Computed values

Experimentally, In4(P2S6)3 (P21/c) has a volume of 22.39 Å³/atom (diffraction). With r²SCAN+rVV10, we obtain for In4(P2S6)3 [P2_1/c] a volume per atom of 22.5 Å³ per atom. Calculations on BaRhIrO6 [P312] with r2SCAN yield a volume per atom of 14.9 Å³ per atom. Calculations on NbMoSi [P-62m] with r2SCAN yield a volume per atom of 15.4 Å³ per atom. With HSE06, we obtain for AgCu2AsSe4 [I-42m] a volume per atom of 23.0 Å³ per atom. With r2SCAN, we obtain for Ca3Al2Sb4 [Pnnm] a volume per atom of 29.3 Å³ per atom. Calculations on Rb2Ca3Br8 [C2/m] with r²SCAN+rVV10 yield a volume per atom of 37.6 Å³ per atom. Calculations on Na2Pb3S4 [C2/m] with HSE06+D3 yield a volume per atom of 25.2 Å³ per atom. As measured, MoN (P63mc) has a volume of 10.01 Å³/atom (diffraction). With PBEsol, we obtain for molybdenum mononitride [P6_3/mmc] a volume per atom of 9.8 Å³ per atom. With r2SCAN, we obtain for ScMg2Al [Pmmm] a volume per atom of 20.5 Å³ per atom. With SevenNet-l3i5 (machine-learned potential), we obtain for BaSrTi2O6 [Pmm2] (1 + 1 superlattice) a volume per atom of 12.9 Å³ per atom. With r²SCAN+D3(BJ), we obtain for IBr3 [P-1] a volume per atom of 34.9 Å³ per atom. With r2SCAN, we obtain for Mg3Pd4Sn2 [P-3m1] a volume per atom of 17.1 Å³ per atom. With r2SCAN, we obtain for Cs2AgPtO4 [Amm2] a volume per atom of 24.4 Å³ per atom. With r2SCAN, we obtain for Ta2CrMn [Fm-3m] a volume per atom of 14.4 Å³ per atom. Calculations on CePaN2 [R-3m] with r2SCAN yield a volume per atom of 15.8 Å³ per atom. With r2SCAN, we obtain for Y3RuRh2 [Cmmm] a volume per atom of 19.8 Å³ per atom. With r2SCAN, we obtain for ordered PbS0.5Se0.25Te0.25 [Cm] a volume per atom of 29.3 Å³ per atom. With r²SCAN+rVV10, we obtain for Cu2Ta2Se5 [Cmcm] a volume per atom of 20.1 Å³ per atom. With optB88-vdW, we obtain for ordered MgS0.5Se0.5 [R-3m] (biaxial ε∥ = -1%, (0001) plane) a volume per atom of 19.3 Å³ per atom. In experiments on Cu2V2O7 (P-1), the volume is 12.24 Å³/atom (diffraction). Calculations on γ-copper(II) pyrovanadate with r²SCAN+U yield a volume per atom of 12.2 Å³ per atom. Calculations on RbMnSn2I8 [P-1] with r²SCAN+U+rVV10 yield a volume per atom of 39.7 Å³ per atom. Experiment gives CO2 (Pa-3) a volume of 14.82 Å³/atom (150 K, diffraction). With r²SCAN+rVV10, we obtain for carbon dioxide [R-3c] a volume per atom of 13.5 Å³ per atom. Calculations on ordered AuAlSe0.5S1.5 [C2] with PBEsol yield a volume per atom of 20.8 Å³ per atom. In the lab, ThC (Fm-3m) shows a volume of 24.46 Å³/atom (diffraction). Calculations on thorium monocarbide [C2/m] (without spin polarization) with r2SCAN yield a volume per atom of 20.0 Å³ per atom. Calculations on LaW2SiGeC [P4mm] with HSE06 yield a volume per atom of 16.5 Å³ per atom. Measurements on UP2O7 (Pna21) find a volume of 13.00 Å³/atom (diffraction). With r²SCAN+U, we obtain for UP2O7 [P1] a volume per atom of 16.7 Å³ per atom. Calculations on Sr2PtCoSi2 [P-4m2] (biaxial ε∥ = -1.6%, (001) plane) with PBEsol yield a volume per atom of 22.5 Å³ per atom. With PBEsol, we obtain for ordered CsVTe0.5S0.5Se2 [P1] a volume per atom of 30.1 Å³ per atom. Calculations on Sr3Al2P4 [C2/c] with r²SCAN+rVV10 yield a volume per atom of 24.7 Å³ per atom. With r²SCAN+rVV10, we obtain for Bi2SbSe3 [P-3m1] a volume per atom of 29.6 Å³ per atom. Calculations on Rh3ZnAl2 [P4/mmm] with r2SCAN yield a volume per atom of 13.2 Å³ per atom. With r2SCAN, we obtain for La4Y2Cu3P3O6 [Cmcm] a volume per atom of 17.1 Å³ per atom.